## Yb2Co12P7 (hexagonal Zr2Fe12P7-type, P-6, 21 atoms per cell, powder X-ray diffraction)
Lab-measured results
unit cell volume: 252.4 Å³

## Ba2Nb15O32 (R-3, hexagonal axes, Z = 3, single crystal, single-crystal X-ray diffraction)
Lab-measured results
unit cell volume: 1860 Å³

## LiNH2 (tetragonal, I-4, Z = 8)
Lab-measured results
unit cell volume: 257.1 Å³

## GeV4Se8 (F-43m, 52 atoms per cell, 300 K, X-ray powder diffraction)
Lab-measured results
unit cell volume: 1048 Å³

## PtSn (NiAs type, P63/mmc, Z = 2, composition may deviate from nominal)
Lab-measured results
unit cell volume: 79.05 Å³

## MgLiBi (C1_b (half-Heusler), F-43m, 12 atoms per cell)
Lab-measured results
unit cell volume: 306.2 Å³

## C7H8MnN4O3 (P-1, Z = 2, 293 K, diffraction)
Lab-measured results
unit cell volume: 455.7 Å³

## MgAl2O4 (spinel, Fd-3m, Z = 8, in two-phase Mg/Al oxide calcined at 1173 K, powder XRD)
Lab-measured results
unit cell volume: 528.7 Å³

## Gd3Al5O12 (garnet, Ia-3d, 160 atoms per cell)
Lab-measured results
unit cell volume: 1786 Å³

## Au3Tm3Sb4 (Au3Y3Sb4 type, I-43d, Z = 4)
Lab-measured results
unit cell volume: 927.4 Å³

## Na3SbSe4 (cubic, I-43m, Z = 2, synchrotron powder XRD)
Lab-measured results
unit cell volume: 422 Å³

## CeMnSbO (ZrCuSiAs type, tetragonal, P4/nmm, Z = 2, 300 K, X-ray diffraction)
Lab-measured results
unit cell volume: 168.3 Å³

## HfGa2 (HfGa2 type, I41/amd, Z = 8)
Lab-measured results
unit cell volume: 416.6 Å³

## BBr3 (BCl3 type, P63/m, Z = 2, 90 K)
Lab-measured results
unit cell volume: 243.9 Å³

## Cs2NaFeF6 (elpasolite, Fm-3m, 40 atoms per cell, metastable high-pressure phase, diffraction)
Lab-measured results
unit cell volume: 667.4 Å³

## VRh (P4/mmm, 2 atoms per cell, diffraction)
Lab-measured results
unit cell volume: 27.17 Å³